First-principles data

Within DFT (PBEsol), KZnSb [P-6m2, hexagonal] (+3% biaxial strain parallel to (0001)) is found to have an E_strained − E_unstrained of 17.92 meV per atom and a mean biaxial stress (tension positive) of 2.959 GPa. Within DFT (PBEsol), SrGaSiH [P3m1, trigonal] (+1.2% biaxial strain parallel to (0001)) (remark: doubtful) is found to have a mean nearest-neighbour (NN) spacing of 2.109 Å, a minimum distance from H to its nearest neighbors of 1.753 Å and a longest H bond length in the first coordination shell of 1.753 Å. CoGeSe3 [P42/mcm, tetragonal] was studied in DFT (r2SCAN), where its max. AM spin splitting equals 0.31 eV, its average altermagnetic spin splitting equals 0.066 eV and its E(lowest non-altermagnetic order) − E(lowest altermagnetic order) equals 0.6 meV per magnetic atom. NdAlGe [I41md, tetragonal] was studied in PBEsol, harmonic, where its PBEsol highest phonon frequency ω_max equals 381 cm-1, its largest imaginary phonon frequency from PBEsol (shown as negative, 0 if none) equals 0 cm-1, its lowest zone-centre optic phonon wavenumber calculated with PBEsol (negative when imaginary) equals 72 cm-1, its Ge-projected mean phonon frequency from PBEsol equals 159 cm-1, its one-dimensional root mean square displacement of germanium atoms at 298 K (PBEsol) equals 0.086 Å and its one-dimensional root mean square displacement of germanium atoms at 0 K (PBEsol) equals 0.0425 Å. LiLa2Al3 [P63/mmc, hexagonal] was studied in DFT (r2SCAN), where its formation energy per atom equals -0.41 eV/atom. Within DFT (r2SCAN), magnesium germanium diarsenide [R-3m, rhombohedral] is found to have a N(E) within ~0.2 eV of E_F of 0.508 states/eV per atom and a ⟨v_F⟩ of 6.189 10⁵ m/s. half-Heusler titanium cobalt antimonide (-1.2% biaxial strain parallel to (001)) was studied in DFT (PBEsol), where its n_avg (long-wavelength limit, mean over directions) equals 4.434. Within vdW-DF-cx, PbSbO2I [Cmmm, orthorhombic] is found to have a volumetric mass density of 7.56 g/cm3 and an energy relative to competing phases of 10 meV per atom. rock-salt caesium fluoride [Fm-3m, cubic] was studied in G0W0 from r2SCAN, where its minimum direct band gap E_g (G0W0 on r2SCAN) equals 9.45 eV and its r2SCAN-based G0W0 direct–fundamental gap difference equals 0.39 eV. Within TASK, DyHO [Pnma, orthorhombic] (remark: 4f levels left out) is found to have a theoretical energy difference ΔE_g between the smallest direct and fundamental band gaps in TASK of 0.77 eV. NaZnZr2F11 [C2/m] was studied in DFT (r2SCAN) (remark: without LO-TO splitting), where its highest Γ-point phonon frequency equals 631 cm-1. Within rev-vdW-DF2, As2O2S [Pmn21, orthorhombic] is found to have a formation energy per atom of -0.85 eV/atom. Measurements on RbF (Fm-3m) find a highest zone-centre phonon of 156 cm⁻¹ (far-infrared reflection). rock-salt rubidium fluoride was studied in DFT (PBEsol) (remark: without LO-TO splitting), where its highest Γ-point phonon frequency equals 150 cm-1. Within hybrid DFT (HSE06), RbKZnPb [P21/m, monoclinic] is found to have a theoretical bandgap energy of 0.59 eV. Ba3Ir4 [Immm] was studied in DFT (r2SCAN), where its formation energy per atom equals -0.24 eV/atom. Within DFT (PBEsol), TaIrRh2 [P4/mmm] is found to have an elastic stiffness c13 of 216.4 GPa, an elastic stiffness c33 of 502.6 GPa, an elastic stiffness c44 of 228.4 GPa, a polycrystalline Poisson's ratio ν (Hill average) of 0.252, a v_L (polycrystal) of 5.814 km s⁻¹ and a S-wave velocity of the polycrystalline material of 3.349 km s⁻¹. Within r2SCAN+rVV10, dibarium ferrite [C2, monoclinic] is found to have an atomic volume of 15.8 Å3/atom. Within DFT (r2SCAN), double perovskite Ba2ScNbO6 [Fm-3m] (remark: without LO-TO splitting) is found to have a highest Γ-point phonon frequency of 794 cm-1. Within DFT (PBEsol), LiMgGa [Pnma] is found to have a volumetric mass density of 3.23 g/cm3 and a density of states at the Fermi level of 0.24 per eV per atom. Li5SbO5 [C2/m] was studied in hybrid DFT (HSE06), where its theoretical direct gap E_g^dir equals 5.42 eV, its volumetric mass density equals 3.71 g/cm3 and its energy relative to competing phases equals -21 meV per atom. A two-dimensional structure of niobium(IV) sulfide (double layer, interlayer rotation 180°, S–S eclipsed across the interface) was studied in DFT (LDA), where its N(E) within ~0.2 eV of E_F equals 0.842 states/eV per atom. Within Boltzmann equation in PET-MAD, on a structure that the potential relaxed and DFT didn't, RaZnAsF [P4/nmm, tetragonal] (temperature: 300) is found to have a relative coherence contribution to the lattice thermal conductivity at room temperature (BTE, machine-learned potential) of 5 %, a MLIP-BTE ratio of four-phonon to total scattering for heat-conducting modes at room temperature of 14 % and a phonon mean free path at 50% cumulative lattice thermal conductivity at room temperature (BTE, machine-learning potential) of 14.4 nm. La3VC3 [Cmcm, orthorhombic] was studied in DFT (r2SCAN), where its volumetric mass density equals 6.17 g/cm3, its energy relative to competing phases equals 125 meV per atom, its energy of cohesion equals 5.85 eV/atom and its density of states at the Fermi level equals 0.26 per eV per atom. Sb2AlNAs2 [I-4m2, tetragonal] was studied in DFT (PBEsol), where its N(E) within ~0.2 eV of E_F equals 0.378 states/eV per atom.